Simulation summary

With Boltzmann equation in r²SCAN, we obtain for tetragonal Ga2Se5 [I4/m, No. 87] (temperature: 300) a mean κ_lat at T = 300 K obtained by solving the phonon Boltzmann equation with r2SCAN force constants of 2.96 W/(m K), a lowest directional κ_L at 300 K (r2SCAN, phonon BTE) of 2.32 W/(m K), a ratio of maximum to minimum directional lattice thermal conductivity at 300 K from the Boltzmann transport equation with the r2SCAN functional of 1.83, a mean relative spectral width of the phonon modes at 300 K from Boltzmann transport theory at the r²SCAN level of 2.91 % and a wave-like tunneling fraction of the lattice thermal conductivity at 300 K from the Boltzmann transport equation with r2SCAN of 4.39 %. Calculations on tetragonal MnSiB [I4mm, No. 107] (temperature: 300, grain: 20) with Boltzmann equation in r²SCAN yield a mean κ_lat at T = 300 K obtained by solving the phonon Boltzmann equation with r2SCAN force constants of 34.66 W/(m K), a lowest directional κ_L at 300 K (r2SCAN, phonon BTE) of 24.54 W/(m K), a ratio of maximum to minimum directional lattice thermal conductivity at 300 K from the Boltzmann transport equation with the r2SCAN functional of 1.62, a mean relative spectral width of the phonon modes at 300 K from Boltzmann transport theory at the r²SCAN level of 0.60 %, a wave-like tunneling fraction of the lattice thermal conductivity at 300 K from the Boltzmann transport equation with r2SCAN of 0.00 % and an isotropically averaged lattice contribution to the thermal conductivity for a crystallite size of 20 nm at 300 K (DFT, r2SCAN) of 13.5 W/(m K). Calculations on cubic Zn4Be3Si3O13 [P-43n, No. 218] (temperature: 300) with Boltzmann equation in r²SCAN yield a mean κ_lat at T = 300 K obtained by solving the phonon Boltzmann equation with r2SCAN force constants of 18.77 W/(m K), a lowest directional κ_L at 300 K (r2SCAN, phonon BTE) of 18.77 W/(m K), a ratio of maximum to minimum directional lattice thermal conductivity at 300 K from the Boltzmann transport equation with the r2SCAN functional of 1.00, a mean relative spectral width of the phonon modes at 300 K from Boltzmann transport theory at the r²SCAN level of 1.10 % and a wave-like tunneling fraction of the lattice thermal conductivity at 300 K from the Boltzmann transport equation with r2SCAN of 3.00 %. Calculations on monoclinic TlY5Te5 [Cm, No. 8] (temperature: 300) with Boltzmann equation in r²SCAN (remark: without scattering by electrons; metallic, and in good metals electrons carry most of the heat; the lattice part leaves out scattering by electrons, so may be too high) yield a mean κ_lat at T = 300 K obtained by solving the phonon Boltzmann equation with r2SCAN force constants of 3.49 W/(m K), a lowest directional κ_L at 300 K (r2SCAN, phonon BTE) of 2.38 W/(m K) and a ratio of maximum to minimum directional lattice thermal conductivity at 300 K from the Boltzmann transport equation with the r2SCAN functional of 1.82. With Boltzmann equation in r²SCAN, we obtain for β-Y2Si2O7 [C2/m] (temperature: 300) a mean κ_lat at T = 300 K obtained by solving the phonon Boltzmann equation with r2SCAN force constants of 8.50 W/(m K), a lowest directional κ_L at 300 K (r2SCAN, phonon BTE) of 6.34 W/(m K), a ratio of maximum to minimum directional lattice thermal conductivity at 300 K from the Boltzmann transport equation with the r2SCAN functional of 1.70, a mean relative spectral width of the phonon modes at 300 K from Boltzmann transport theory at the r²SCAN level of 1.73 % and a wave-like tunneling fraction of the lattice thermal conductivity at 300 K from the Boltzmann transport equation with r2SCAN of 3.42 %. Experiment gives it a thermal conductivity of 6.5 W/(m K) (polycrystal, 295 K, TDTR on single grains). With Boltzmann equation in r²SCAN+rVV10, we obtain for monoclinic Ge2Te3 [C2/m, No. 12] (temperature: 300) a mean κ_lat at T = 300 K obtained by solving the phonon Boltzmann equation with r2SCAN force constants of 0.56 W/(m K), a lowest directional κ_L at 300 K (r2SCAN, phonon BTE) of 0.33 W/(m K), a lattice thermal conductivity anisotropy κ_max/κ_min at 300 K (dispersion-corrected r2SCAN) of 2.03, a mean fractional phonon linewidth ⟨Γ/ω⟩ at T = 300 K from vdW-corrected r²SCAN of 2.8 % and a wave-like tunneling fraction of the lattice thermal conductivity at 300 K from the Boltzmann transport equation with r2SCAN of 12.54 %. Calculations on tetragonal CdSb2 [I4122, No. 98] (temperature: 300) with Boltzmann equation in r²SCAN+rVV10 yield a mean κ_lat at T = 300 K obtained by solving the phonon Boltzmann equation with r2SCAN force constants of 1.73 W/(m K), a lowest directional κ_L at 300 K (r2SCAN, phonon BTE) of 1.33 W/(m K), a ratio of maximum to minimum directional lattice thermal conductivity at 300 K from the Boltzmann transport equation with the r2SCAN functional of 1.90, a mean relative spectral width of the phonon modes at 300 K from Boltzmann transport theory at the r²SCAN level of 3.13 % and a wave-like tunneling fraction of the lattice thermal conductivity at 300 K from the Boltzmann transport equation with r2SCAN of 5.15 %. With Boltzmann equation in r²SCAN, we obtain for triclinic Ag3Cu3P2S8 [P1, No. 1] a mean κ_lat at T = 300 K obtained by solving the phonon Boltzmann equation with r2SCAN force constants of 0.60 W/(m K), a lowest directional κ_L at 300 K (r2SCAN, phonon BTE) of 0.56 W/(m K), a ratio of maximum to minimum directional lattice thermal conductivity at 300 K from the Boltzmann transport equation with the r2SCAN functional of 1.16, a mean relative spectral width of the phonon modes at 300 K from Boltzmann transport theory at the r²SCAN level of 6.30 % and a wave-like tunneling fraction of the lattice thermal conductivity at 300 K from the Boltzmann transport equation with r2SCAN of 29.00 %. With Boltzmann equation in r²SCAN, we obtain for Zn2SiO4 [I-42d] (temperature: 300) a mean κ_lat at T = 300 K obtained by solving the phonon Boltzmann equation with r2SCAN force constants of 10.45 W/(m K), a lowest directional κ_L at 300 K (r2SCAN, phonon BTE) of 10.22 W/(m K), a ratio of maximum to minimum directional lattice thermal conductivity at 300 K from the Boltzmann transport equation with the r2SCAN functional of 1.07, a mean relative spectral width of the phonon modes at 300 K from Boltzmann transport theory at the r²SCAN level of 1.31 % and a wave-like tunneling fraction of the lattice thermal conductivity at 300 K from the Boltzmann transport equation with r2SCAN of 2.51 %.